Simulation summary

r2SCAN meta-GGA gives a (01-12)-oriented rhombohedral Os2Ba6ON6 surface in R-3 (terminated by half a layer of Ba, with 2 N beneath) an electron work function of 2.01 eV. HSE06 hybrid DFT gives a (10-10)-oriented hexagonal GaAu2Y3Mg3 surface in P-62m (d_slab = 6.6 Å) an electron work function of 3.11 eV. r2SCAN meta-GGA predicts that a (001)-oriented orthorhombic Zn3CuZr2 surface in Pmm2 (Zn-terminated, with Zr and Zn beneath) has an electron work function of 4.65 eV. r2SCAN meta-GGA predicts that the (101) facet of ruthenarsenite (RuAs) (As-terminated, with As and 2 Ru beneath) has an electron work function of 4.97 eV. HSE06 hybrid DFT predicts that a (100)-oriented monoclinic Ni2Pt6Nb surface in C2/m (d_slab = 11.0 Å) has an electron work function of 5.14 eV. r2SCAN meta-GGA predicts that a (001)-oriented triclinic Al12Co7 surface in P-1 (Al-terminated, with Co beneath) has an electron work function of 4.22 eV. r2SCAN meta-GGA gives a (0001)-oriented hexagonal Ni12Y2P7 surface in P-6 (YNi6P4-terminated, with YNi6P3 beneath) an electron work function of 4.56 eV. r2SCAN meta-GGA predicts that the (11-1) facet of VO2(M1) in P2_1/c (O-terminated, with V2O2 beneath) has an electron work function of 5.76 eV. In the lab, VO2 (P21/c) shows a work function of 4.81 eV. r2SCAN meta-GGA predicts that the (010) surface of Ba2Pd5Ge4 in Cmce (ending in Pd over Ba) has an electron work function of 3.13 eV. r2SCAN meta-GGA predicts that a (100)-oriented full-Heusler MnFe2Si surface (terminated by 2 Fe, with MnSi beneath) has an electron work function of 4.27 eV. r2SCAN meta-GGA gives a (101)-oriented alpha-WB surface in I4_1/amd (terminated by half a layer of B, with W and B beneath) an electron work function of 4.55 eV. r2SCAN meta-GGA gives the (010) surface of ScZr4Os5 in C2/m an electron work function of 4.34 eV. r2SCAN meta-GGA predicts that the (101) surface of Ta5B2P in I4/mcm (ending in half a plane of Ta over P) has an electron work function of 3.86 eV. r2SCAN+D4+SOC gives a (100)-oriented tetragonal Al2BP2As surface in I-4m2 (d_slab = 5.5 Å) (remark: doubtful) an electron work function of 5.32 eV. r2SCAN meta-GGA gives the (101) surface of ThSi in Pnma (ending in half a plane of Th over Th) an electron work function of 2.79 eV. r2SCAN meta-GGA gives a (013)-oriented orthorhombic RhHfSi surface in Pnma an electron work function of 4.29 eV. r2SCAN meta-GGA predicts that a (001)-oriented orthorhombic Cu4Lu3Si4 surface in Immm (LuSi2-terminated, with Lu beneath) has an electron work function of 4.47 eV. r2SCAN meta-GGA predicts that the (001) surface of LaMnSi in P4/nmm (ending in La over Si) has an electron work function of 2.40 eV. Experiment gives LaMnSi (P4/nmm) a work function of 3.2 eV. r2SCAN meta-GGA gives a (21-1)-oriented monoclinic V5Ti surface in C2/m an electron work function of 3.69 eV. r2SCAN meta-GGA gives the (211) surface of Ho2CdGe2 in P4/mbm an electron work function of 3.76 eV. r2SCAN meta-GGA predicts that the (10-10) surface of Hf6ZnSn2 in P-62m (6.6 Å film) has an electron work function of 3.98 eV. DFT-LDA gives a sheet of orthorhombic ReWO6 in Amm2 (2 ML) (remark: doubtful) an electron work function of 6.08 eV. r2SCAN meta-GGA gives a (101)-oriented tetragonal AlGaIr2Co2Ti2 surface in P-4m2 (terminated by 2 Co, with GaAl beneath) an electron work function of 3.66 eV. r2SCAN meta-GGA predicts that the (001) surface of Y3Ir in Pnma (ending in Ir over Y) has an electron work function of 3.30 eV. r2SCAN meta-GGA predicts that the (01-12) surface of BaAg6F12 in R-3m (ending in 2 F (out of AgF2) over Ag (out of AgF2) and 2 F) has an electron work function of 6.52 eV. r2SCAN meta-GGA predicts that a (010)-oriented orthorhombic PdBaAs2 surface in Cmcm (As-terminated, with Ba beneath) has an electron work function of 4.45 eV. r2SCAN meta-GGA gives a (20-1)-oriented monoclinic Hf8C2N3 surface in C2/m an electron work function of 3.57 eV. r2SCAN meta-GGA gives a (311)-oriented tetragonal Ga2CuZr surface in P4/mmm an electron work function of 3.79 eV. r2SCAN meta-GGA gives a (001)-oriented monoclinic Ni3Te2Se4 surface in C2/m (Se-terminated, with Te beneath) an electron work function of 5.15 eV. r2SCAN meta-GGA gives a (10-1)-oriented monoclinic GaTaHf3Si surface in C2 an electron work function of 3.72 eV. r2SCAN meta-GGA gives a (101)-oriented monoclinic W2Ti2C3 surface in C2/m an electron work function of 4.13 eV. OFR2 predicts that a (110)-oriented cubic AlZnRhIr surface in F-43m (d_slab = 4.2 Å) has an electron work function of 4.83 eV.